- Sc3Sb2Se(103) [Immm, no. 71]: r²SCAN E_vac − EF 3.65 eV
- a-Nb2O5, W(Nb) defect: HSE (remark: this method missed its lab check; a learned potential made the glass; only 2 of 6 sites gave a value) standard deviation of the vertical -1 → 0 trap level above the valence band edge, taken over sites 0.18 eV
- Na2PdS2 [Cmc21]: r²SCAN Raman shift of the strongest line 330 cm⁻¹, integrated intensity of the strongest Raman line as a percentage of the total 18, Raman scattering efficiency of the most intense mode 710 ×10⁻⁹ per cm per sr, Raman efficiency summed over all modes 3900 ×10⁻⁹ per cm per sr, orientationally averaged clamped-ion permittivity 6.08
- C4O2SCl4 [C2/c, no. 15]: r2SCAN+rVV10 Cl 3p PDOS per atom integrated over occupied states 4.9, centroid of the occupied Cl 3p PDOS (E_VBM = 0) -3.73 eV
- silver ditungstate [P-1, no. 2], V(Ag) defect, 2i site at (0.22, 0.83, 0.54), in equilibrium with the host's decomposition products: r2SCAN with HSE06 band edges (remark: further charges may be stable) defect formation enthalpy with the Fermi energy at midgap 0.63 eV
- Ag2CaTe2 [P-3m1, no. 164], electrons in the conduction band: HSE06 + SOC maximum power factor divided by relaxation time at 300 K 1.6 ×10¹⁰ W/(m K² s), maximum power factor divided by relaxation time at 600 K 4.2 ×10¹⁰ W/(m K² s), maximum power factor divided by relaxation time at 900 K 8.6 ×10¹⁰ W/(m K² s)
- ZnV4C3 [P63/mmc, no. 194]: r²SCAN V 3d PDOS per atom integrated over occupied states 3.9, EF-referenced center of mass of the occupied V 3d partial DOS -2.91 eV, Zn 3d PDOS per atom integrated over occupied states 10, EF-referenced center of mass of the occupied Zn 3d partial DOS -6.77 eV, C 2p PDOS per atom integrated over occupied states 3.3, EF-referenced center of mass of the occupied C 2p partial DOS -4.44 eV
- Ti2O9P2 [P-1, no. 2], at 300 kelvin: r²SCAN isochoric heat capacity Cv 1.76 MJ/(m³ K)
- NbSnSb [Fmmm]: r²SCAN avg. Im ε_inter for λ from 800 to 2500 nm 27
- gallium(II) selenide [Fm-3m, no. 225]: PET-OMat-S (machine-learned potential) cell volume per atom 21.3 Å³ per atom; vs experiment: GaSe (P63/mmc): volume = 24.24 Å³/atom (diffraction)
- HfPd2Au6 [C2/m]: r²SCAN orbital-resolved DOS at EF for Hf 5d (eV⁻¹ per Hf atom) 0.66, orbital-resolved DOS at EF for Pd 4d (eV⁻¹ per Pd atom) 0.19, orbital-resolved DOS at EF for Au 5d (eV⁻¹ per Au atom) 0.082
- IAtCl2 [P-1, no. 2]: HSE06+D3(BJ) calculated minimum direct energy gap 1.251 eV, hole conductivity effective mass (directional harmonic mean) 0.796 m_0, shear modulus (VRH average) 6.67 GPa, modulus of elasticity (Hill average) 16.95 GPa, νH 0.272
- ZrNi3(0001) (P63/mmc) on top of Mg2Sn(111) (Fm-3m): r2SCAN+rVV10 with HSE06 band edges (remark: this method failed a lab check: a barrier's change between two metals on one substrate) Schottky barrier Φn -0.12 eV, Schottky barrier Φp 0.16 eV
- CuFe3Hf4 [P4/mmm, no. 123]: r²SCAN rigidity modulus 67 GPa, Young's modulus of elasticity 174 GPa
- BaMg(SeO4)2 [R-3], holes: HSE06 + SOC (remark: The holes are so heavy that they may hop rather than move in bands, which the calculation assumes) absolute Seebeck coefficient S(T = 900 K) at doping level N = 1e+18 cm⁻³ 886 uV/K, absolute Seebeck coefficient S(T = 900 K) at doping level N = 1e+19 cm⁻³ 688 uV/K, absolute Seebeck coefficient S(T = 900 K) at doping level N = 1e+20 cm⁻³ 490 uV/K, absolute Seebeck coefficient S(T = 900 K) at doping level N = 1e+21 cm⁻³ 293 uV/K
- I4/mmm Hf3Te2(001) on P-3m1 La2O2S(0001): r2SCAN+rVV10 (remark: this method failed a lab check: work of separation) separation work 0.430 J/m²